[DFT (r2SCAN)] cubic spinel Ge3N4, pressurized to 5 GPa: lowest optical phonon at the zone centre (negative if imaginary) = 158.6 cm⁻¹, mean electronic relative permittivity = 6.173, long-wavelength refractive index (mean over directions) = 2.485, birefringence (extraordinary less ordinary index) = 0.000 [observed: Ge3N4 (Fd-3m) at ambient pressure: refractive index 2.4 (Brillouin scattering combined with laser ultrasonics)]
[r2SCAN with HSE06 band edges] Si (111) with a Ru2Si overlayer, with segregated Ir (remark: this method failed its lab check): electron barrier = 0.79 eV, hole barrier = 0.33 eV
[r2SCAN+rVV10] SnCrS2 (P2_1/m): states at Fermi level with spin-orbit coupling = 0.22 per eV per atom
[DFT (r2SCAN)] Ru2LaSrSi2 (P4mm): interband ε2 (0.5 eV) = 22, interband ε2 (0.75 eV) = 16, interband ε2 (1 eV) = 21, interband ε2 (1.25 eV) = 19, interband ε2 (1.5 eV) = 19, interband ε2 (2 eV) = 15
[DFT (r2SCAN)] AlNa3S3 (P2_1/c), (1 0 -2) slab, top layer Na, then Na, from the bulk band edges: surface ionization energy = 4.74 eV
[mTASK] beta-Mg2Si, Ru on the Mg site, site fraction 1/32: calculated widest gap near the Fermi level = 0.396 eV, calculated gap between filled and empty levels = 0.000 eV [observed: undoped Mg2Si (Fm-3m): band gap 0.77 eV (extrapolated to 0 K)]
[r2SCAN+U] PuAcBa2O6 (P2_1/c): net magnetic moment = 0.00 μB per atom
[DFT (r2SCAN)] Al2Ga4Ba3 (C2/m): states at the Fermi level = 0.47 per eV per atom
[r2SCAN+rVV10] film of HfO2 (010) (Pbca) on La2O3 (01-11) (P-3m1): work of separation = 2.01 J/m², shortest distance across = 1.99 Å, interface dipole = 1.96 eV
[mBEEF] C4H9PO4S (Pc) (remark: doubtful: it includes the strain energy of another functional's geometry): formation energy = -0.52 eV per atom
[HSE06 (on a learned potential's structures, which DFT didn't relax again where its forces were small, with any size correction from that potential's own relaxations, and in HSE06's lattice)] SnCaO3 (Pnma): migration barrier for interstitial Cu along the easiest path, by HSE06 = 0.539 eV
[DFT (r2SCAN)] LiCuF2 (R-3m): electrons per atom (filled shells, Cu 3d) = 9.6, band centre from the valence band top (filled shells, Cu 3d) = -1.48 eV, electrons per atom (filled shells, F 2p) = 5.8, band centre from the valence band top (filled shells, F 2p) = -5.16 eV
[r2SCAN+rVV10 shifted to the HSE06 gap] Hg2NaRbBr6 (R-3): refractive index at 589 nm (across c) = 1.94, refractive index at 589 nm (along c) = 1.90
[DFT (r2SCAN)] Hg4OF6 (P6_3mc): electronic permittivity = 4.33, ionic permittivity = 11.7, refractive index = 2.08, birefringence = 0.077, reflectance below the gap = 0.123, electronic polarisability = 19.8 Å³ per formula unit
[DFT (r2SCAN)] PtRu4 (P6_3/mmc): density of states within about 0.4 eV of the Fermi level = 0.914 states/eV per atom
[DFT (r2SCAN)] CrWTi (I4mm): resistivity times mean free path along worst axis = 16.1 ×10⁻¹⁶ Ω m², spin polarisation of current = -4 %
[DFT (PBEsol)] ordered Sn0.5Si0.125Ge0.375 (R3m), uniaxial strain ε = +1.5% along [0001]: density of states within about 0.2 eV of the Fermi level = 0.141 states/eV per atom, energy relative to the unstrained cell = 1.494 meV/atom, uniaxial stress, positive in tension = 1.270 GPa
[DFT (r2SCAN)] Pd3Co5 (R3m), moments aligned ferromagnetically: net magnetic moment = 1.34 μB per atom
[DFT (r2SCAN)] In2RuY4 (C2/m): unscreened plasma energy of free electrons = 2.78 eV, least unscreened plasma energy over polarisations = 2.52 eV, lowest plasmon = 12.19 eV, plasmonic quality −ε1/ε2 at 633 nm = 0.10, sunlight absorbed by an opaque piece = 45 %, daylight through a 10 nm film = 29 %
[DFT (PBEsol)] Ti6Sn2O (Fm-3m): lowest optical phonon at the zone centre (negative if imaginary) = 94.72 cm⁻¹
[DFT (r2SCAN)] Zn5Pd2Ir (I4/mmm) (remark: metallic, and in good metals electrons carry most of the heat): bulk over shear modulus = 2.72, longitudinal sound speed = 4.69 km/s, transverse sound speed = 2.33 km/s, mean sound speed = 2.62 km/s, Debye temperature = 325 K, minimum lattice thermal conductivity = 0.90 W/(m K)
[DFT (r2SCAN)] HfPN3 (C2/c): energy above hull = 0.0 meV/atom, cohesive energy = 6.06 eV/atom, density = 7.72 g/cm³, formation energy with spin-orbit coupling = -1.231 eV/atom
[DFT (r2SCAN)] Mg2Ag3Ge (P63/mmc): states at the Fermi level = 0.23 per eV per atom
[r2SCAN+rVV10] C16H16NOP (P2_1): distance to the next valence band = 0.00 eV
[r2SCANh] BaBi2HfO6 (R3): calculated smallest direct gap = 4.070 eV
[r2SCAN with HSE06 band edges] CuBSe2 (Pna2_1), B interstitial (remark: further charges may be stable): unpaired electrons (charge +3) = 0.00, unpaired electrons (charge +1) = 0.00, unpaired electrons (charge -1) = 0.00, unpaired electrons (charge -2) = 1
[DFT (PBEsol)] Sc4C2SbP (P-6m2): bulk modulus = 111 GPa
[DFT (r2SCAN)] Bi3Au2 (P6_3/mmc) (remark: doubtful): density of states within about 0.2 eV of the Fermi level = 0.447 states/eV per atom
[r2SCAN with HSE06 band edges] Mg2Ge3O8 (C2/m), Fe on Mg's site: unpaired electrons (charge +2) = 4, unpaired electrons (charge +1) = 5, unpaired electrons (charge 0) = 4
[DFT (r2SCAN)] ZnPdZr2 (I4/mmm): unscreened plasma energy of free electrons = 5.99 eV, least unscreened plasma energy over polarisations = 5.54 eV, lowest plasmon = 13.96 eV, plasmonic quality −ε1/ε2 at 633 nm = 0.90, sunlight absorbed by an opaque piece = 32 %, daylight through a 10 nm film = 42 %
[r2SCAN+rVV10] alpha-GeSe, Fe on the Ge site, site fraction 1/16: calculated widest gap near the Fermi level = 0.865 eV [observed: undoped GeSe (Pnma): band gap 1.08 eV (indirect)]
[DFT (r2SCAN)] NiBa3ON2 (P4/mmm): highest phonon frequency = 796 cm-1, highest longitudinal phonon frequency at gamma = 790 cm-1, mean phonon frequency = 206 cm-1, Debye temperature of the mean phonon frequency = 396 K, widest phonon gap = 338 cm-1, zero point energy = 38.4 meV/atom